Computed values

r²SCAN+D3 predicts that defect chalcopyrite cadmium indium telluride in No. 82 has a volume of 35.4 Å³/atom. In the lab, it shows a volume of 34.10 Å³/atom (diffraction).